Computed values

Crystal  Space group  Case  Method  Remark  Volume [Å³ per atom]  lab value
orthorhombic ScMnGa<sub>2</sub>  No. 63  -  r²SCAN  -  17  -
monoclinic Ni<sub>8</sub>CoRh<sub>15</sub>O<sub>32</sub>  No. 8  -  r²SCAN+U  -  11  -
Ba7SrCaSi12O15(CN2)6N8  P1  -  PBE0  -  15  -
Ni2CuAl  I-4m2  -  EAM (force field)  -  12  -
hexagonal Ca<sub>2</sub>Zn<sub>2</sub>I  No. 194  -  r²SCAN+rVV10  -  27  -
Y3Pd4Zn2  C2/m  -  r²SCAN  -  20  -
BaMgPb  P4/nmm  -  r²SCAN  -  34  -
HfSTe  F-43m  -  AM05  -  27  -
monoclinic SrLaPdGe<sub>2</sub>  No. 12  -  r²SCAN  -  25  -
RuAl2Si  C2/m  -  r²SCAN  -  15  -
monoclinic InAl<sub>3</sub>BN<sub>5</sub>  No. 8  -  GGA-PBEsol  -  10  -
CrRu  Cmmm  -  r²SCAN  -  13  -
rhombohedral Ti<sub>3</sub>Ag<sub>3</sub>Co<sub>2</sub>  No. 166  -  r²SCAN  doubtful: a missing or small moment may come from starting with too little spin, or none  15  -
hexagonal PaPtCu  No. 194  -  r²SCAN  -  18  -
rhombohedral YIrF<sub>6</sub>  No. 148  -  r²SCAN  -  15  -
orthorhombic TaMoNi<sub>6</sub>  No. 25  -  r²SCAN  -  12  -
orthorhombic Y<sub>3</sub>AlSe<sub>6</sub>  No. 36  -  r²SCAN  -  26  -
tetragonal Ca<sub>2</sub>Pt<sub>3</sub>AgSi<sub>4</sub>  No. 115  -  r²SCAN  -  18  -
TaMoCo5Ni  P4/mmm  -  GGA-PBEsol  -  11  -
hexagonal CsScS<sub>2</sub>  No. 194  -  DFT-LDA  -  24  -
triclinic C<sub>6</sub>H<sub>23</sub>N<sub>3</sub>NiO<sub>7</sub>Se  No. 2  -  rVV10  -  8  -
LuMoGe  I4/mmm  -  r²SCAN  -  19  -
monoclinic SbS<sub>2</sub>  No. 12  -  DFT-LDA  -  21  -
TlV2O4(IO3)3  Ima2  -  r²SCAN  -  15  volume 15.23 Å³/atom (293 K, diffraction)
orthorhombic CoCO<sub>3</sub>  No. 63  -  r²SCAN+U  -  10  CoCO3 (R-3c): volume 9.37 Å³/atom (diffraction)
rhombohedral Pd<sub>3</sub>Ni<sub>3</sub>Ag<sub>2</sub>AuSn<sub>6</sub>  No. 146  -  PET-OMAD-S (machine-learned potential)  -  18  -
monoclinic Sc<sub>2</sub>InAlGaN<sub>5</sub>  No. 8  -  GGA-PBEsol  -  11  -
Ti4InAlC2  P-6m2  -  r²SCAN  -  14  -
Fe3Co2  P-3m1  -4.5% biaxial strain in the (0001) plane  MEAM (force field)  -  12  -
tetragonal Sc<sub>4</sub>Bi<sub>2</sub>PSe  No. 123  -  HSE  -  23  -
InPS2  R-3m  -  OFR2  -  22  -
monoclinic KZnAsO<sub>4</sub>  No. 5  -  GGA-PBEsol  -  17  -